According to r2SCAN+D3(BJ), beryllium sulphide (BeS) (No. 164) has a lowest zone-centre optic mode frequency (negative when imaginary) of 171.6 cm⁻¹.

According to GGA-PBEsol, antifluorite lithia has a lowest zone-centre optic mode frequency (negative when imaginary) of 443.5 cm⁻¹, a relative permittivity εr (electronic contribution, averaged over directions) of 2.945, a n_avg (long-wavelength limit, mean over directions) of 1.716 and a birefringence (ne − no) of 0.000. Experiment gives Li2O (Fm-3m) an electronic permittivity of 2.68 (infrared reflectivity) and a refractive index of 1.644 (at 589.3 nm, 293 K).

According to GGA-PBEsol, TaSi2CGe2 (No. 44) has a lowest zone-centre optic mode frequency (negative when imaginary) of 25.03 cm⁻¹.

According to LDA, CsMg4PAs2 (No. 123) (-1% (100) biaxial strain) has a lowest zone-centre optic mode frequency (negative when imaginary) of 50.07 cm⁻¹.

At the LDA level, ScCoC2 (No. 38) shows a lowest zone-centre optic mode frequency (negative when imaginary) of 231.4 cm⁻¹.

At the HSEsol level, Co2NiGe (No. 123) (remark: doubtful) shows a lowest zone-centre optic mode frequency (negative when imaginary) of 166.2 cm⁻¹.

At the CHGNet 0.3.0 (machine-learned potential) level, Ni5Al3 (No. 65) (+2% (010) biaxial strain) (remark: doubtful: it relaxed to a cell whose proportions differ from the given one's by over 8%) shows a lowest zone-centre optic mode frequency (negative when imaginary) of 58.35 cm⁻¹.

At the GGA-PBEsol level, WMoPtNi (No. 47) shows a lowest zone-centre optic mode frequency (negative when imaginary) of 112.6 cm⁻¹, an electron-phonon coupling strength λ of 0.607 and an electron mean free path λ (300 K) of 4.710 nm.

At the GGA-PBEsol level, FeNiCu2 (I-4m2) shows a lowest zone-centre optic mode frequency (negative when imaginary) of 195.6 cm⁻¹.

According to r²SCAN, ordered In0.5Ga0.5N (No. 166) (under 6 GPa) (remark: doubtful: the pseudopotential, basis or grid may have caused an error) has a lowest zone-centre optic mode frequency (negative when imaginary) of 132.6 cm⁻¹.

At the MACE-MPA-0 (machine-learned potential) level, Ca2AuZn3 (No. 166) shows a lowest zone-centre optic mode frequency (negative when imaginary) of 66.59 cm⁻¹.

According to r²SCAN, Ag2CdSnSTe3 (No. 8) has a lowest zone-centre optic mode frequency (negative when imaginary) of 28.46 cm⁻¹.